First-principles data

At the r²SCAN+rVV10 with HSE06 band edges level, Se on Te's site in pyrite-type MgTe2 in Pa-3 shows a zero-phonon energy for hole capture at a centre of charge -1 of 1.53 eV, a Franck–Condon shift for hole capture at charge -1 of 0.62 eV, an average phonon energy ⟨ħω⟩ for hole trapping at a defect of charge -1 of 16 meV, a lower limit of the Huang-Rhys parameter for hole capture at q = -1 of 38.0, a classical barrier height Eb for nonradiative h⁺ capture at q = -1 of 0.33 eV and a luminescence band maximum for radiative capture of a hole by the defect with charge -1 of 0.91 eV. At the r²SCAN level, the 119Sn Mössbauer spectrum of ZnSn2 in Fm-3m shows a Sn isomer shift relative to CaSnO3 or SnO2 of 2.70 mm/s and a quadrupole splitting (QS) at the Sn site of 0.00 mm/s. At the r²SCAN level, a largely disordered BaW gate on a-ZrO2, with 7 interfacial O atoms per nm² (remark: a learned potential made the glass; this method failed its lab check) shows an eWF of 3.386 eV. According to r²SCAN+rVV10 shifted to the HSE06 gap, RbNaCdTe2 in I-4m2 has a long-wavelength limit of the optical refractive index n∞ of 2.40, an ε∞ of 5.76, a n(589 nm) of 2.74, a Δn (long-wavelength limit) of 0.075, an optical anisotropy Δn (589 nm) of 0.150 and an optical absorption edge at 1 μm⁻¹ (direct transitions only) of 1.95 eV. According to r²SCAN, CaNi4Ag in F-43m has a net spin moment of 0.31 μ_B/atom. According to r²SCAN+rVV10, Mg2Si(111)/Sb2Se3(100) has an ideal work of separation (W_sep) of 0.45 J m⁻², a shortest film–substrate distance of 2.60 angstrom and an interface dipole of -0.77 eV. At the r²SCAN with HSE06 band edges level, vanadium substituting for titanium in Ti2O(PO4)2 in P-1 (site 2i at 0.14 0.38 0.31) shows a (+1/0) level relative to the valence band maximum of 2.80 eV, a (+1/0) level's depth below the conduction band minimum of 1.99 eV, a (0/−1) level relative to the valence band maximum of 3.72 eV and a (0/−1) level's depth below the conduction band minimum of 1.08 eV. At the r²SCAN level, NiSeS in P213 shows a mean on-site force constant Φii of Ni of 99 N/m, a mean on-site force constant Φii of Se of 158 N/m and a mean on-site force constant Φii of S of 150 N/m. According to r²SCAN, orthorhombic FeTe2 has a heat of formation of -0.07 eV/atom. As measured, it has a formation enthalpy of -17.3 kcal/mol (ε, 298 K). According to HSE06 + SOC, electrons in cubic TiP2O7 in Pa-3 has a S (900 K, doping 1e+18 cm⁻³) of -770 μV K⁻¹, a S (900 K, doping 1e+19 cm⁻³) of -572 μV K⁻¹, a S (900 K, doping 1e+20 cm⁻³) of -374 μV K⁻¹ and a S (900 K, doping 1e+21 cm⁻³) of -180 μV K⁻¹. At the r²SCAN level, RhPtAl2 in P4/mmm shows a heat of formation of -1.07 eV/atom. At the PET-MAD-S 1.6 (machine-learned potential) level, ZnS in P63mc (+2.25% uniaxial strain along [1-100]) shows a mean atomic volume of 19.8 A^3/atom. Experimentally, unstrained ZnS (16-layer polytype, P63mc) has a volume of 19.78 Å³/atom (diffraction). At the HSE06 level, LaYO2Te in I4mm shows a calculated minimum vertical band gap of 3.072 eV and a harmonic mean of the directional hole effective masses of 0.461 m₀. At the r²SCAN + SOC level, electrons in BiSb3Te6 in R-3m (remark: The undoped crystal's own electrons and holes change the coefficient by 10 μV/K or more up to 10¹⁹ per cm³ at 300 K, up to 10¹⁹ at 600 K and up to 10²⁰ at 900 K, and the second set's often at heavier doping and lower temperature too. Those values, of which some even have their sign reversed, hang on the gap, and on giving electrons and holes the same relaxation time. r2SCAN usually makes a gap too narrow. HSE06 gives these bands a gap of 0.14 eV) shows a S (900 K, doping 1e+18 cm⁻³) of 39 μV K⁻¹, a S (900 K, doping 1e+19 cm⁻³) of 17 μV K⁻¹, a S (900 K, doping 1e+20 cm⁻³) of -100 μV K⁻¹ and a S (900 K, doping 1e+21 cm⁻³) of -81 μV K⁻¹. According to ωB97X, TiSi2C3 in P63mc (+2% uniaxial strain along [0001]) has a calculated minimum vertical band gap of 6.736 eV. According to r²SCAN, the neutral oxygen vacancy in La2SiO5 in C2/c (site 8f at 0.21 0.13 0.66, O-rich) has an E_f of 6.07 eV. At the r²SCAN level, Sc2S3 in P-1 shows a heat of formation of -2.17 eV/atom. Experimentally, Sc2S3 (Fddd) has a formation enthalpy of -1171.5 kJ/mol, or -2.4284 eV/atom (298 K). According to r²SCAN+rVV10, InSn3Bi in P21/m has a N(EF) with SOC of 0.47 per eV per atom. According to r²SCAN+U, Mn2HfTiO6 in R3 has a bulk elastic modulus of 186 GPa. According to r²SCAN, Ca4P6N12S in I-43m (remark: signs depend on the cell's orientation) has an ionic Pockels coefficient r41 of 1.26 pm/V. According to r²SCAN, LiNdTi2O6 in Pmc21 (remark: 4f levels left out) has a spontaneous electric polarisation (Ps) of 68.1 μC/cm2, an upper-bound estimate of the polarization reversal barrier Eb of 34.6 meV per atom, an upper limit on the depth of the polar energy well of 34.6 meV per atom, an upper bound on the theoretical polarization switching field of 11.2 MV/cm and an E_nonpolar − E_polar of 34.6 meV per atom. According to r²SCAN, Mn5Ge2 in Ibam has a mean on-site force constant Φii of Mn of 100 N/m and a mean on-site force constant Φii of Ge of 138 N/m. At the HSE06 + SOC level, holes in Ba3Zr2O7 in I4/mmm shows a (S²σ/τ)_max at T = 300 K of 22 ×10¹⁰ W/(m K² s), a (S²σ/τ)_max at T = 600 K of 35 ×10¹⁰ W/(m K² s) and a (S²σ/τ)_max at T = 900 K of 41 ×10¹⁰ W/(m K² s). At the r²SCAN + SOC level, electrons in Ba2RuH6 in Fm-3m shows a (S²σ/τ)_max at T = 300 K of 28 ×10¹⁰ W/(m K² s), a (S²σ/τ)_max at T = 600 K of 54 ×10¹⁰ W/(m K² s) and a (S²σ/τ)_max at T = 900 K of 73 ×10¹⁰ W/(m K² s). According to HSE06, MgSi2O5 in Pmmn has a calculated minimum direct band gap of 6.64 eV, a crystallographic density Dx of 3.71 g/cm3 and an energy above the convex hull of competing phases of 284 meV per atom. At the HSE06 level, NdBi2CuO4Cl2 in I-4m2 shows a crystallographic density Dx of 7.03 g/cm3 and an energy above the convex hull of competing phases of 0 meV per atom. According to r²SCAN, V5CrMn4 in P4/mmm has a modulus of elasticity in shear of 85.6 GPa, a Young's modulus of 199 GPa, a Poisson's ratio of 0.16, a crystallographic density Dx of 6.75 g/cm3, a bulk modulus −V(∂P/∂V) of 97.4 GPa and an AU of 0.20. At the r²SCAN+rVV10 level, SrCa2LaTe4 in P2/m shows a CIELAB lightness L* of 48, a CIE 1976 a* coordinate of 0.00, a b* of -12 and a chroma (C*ab) of 12. According to r²SCAN, AgMoO3F in P21/m has a single-crystal elastic constant C11 of 126 GPa, a single-crystal elastic constant C12 of 65.0 GPa, a single-crystal elastic constant C13 of 41.4 GPa, a single-crystal elastic constant C22 of 208 GPa, a single-crystal elastic constant C23 of 54.1 GPa and a single-crystal elastic constant C33 of 74.8 GPa. According to r²SCAN+U, MgCoGaO4 in P4122 has an electron effective mass of 1.60 m₀. According to r²SCAN+U, Ba2CuO2F2 in I4/mmm has a zz component of the Ba electric-field-gradient tensor in its principal axis system of -13.7 ×10²¹ V/m², an EFG asymmetry (Ba) of 0.00, an absolute value of the nuclear quadrupole coupling constant of barium of 78.0 MHz, a maximum barium nuclear quadrupole resonance (NQR) frequency of 39.0 MHz, a zz component of the Cu electric-field-gradient tensor in its principal axis system of -5.11 ×10²¹ V/m² and an EFG asymmetry (Cu) of 0.00. At the HSE06 level, Sr3AsP in P21/c shows a calculated minimum direct band gap of 1.15 eV and a bandgap calculated with spin–orbit coupling (SOC) of 1.14 eV.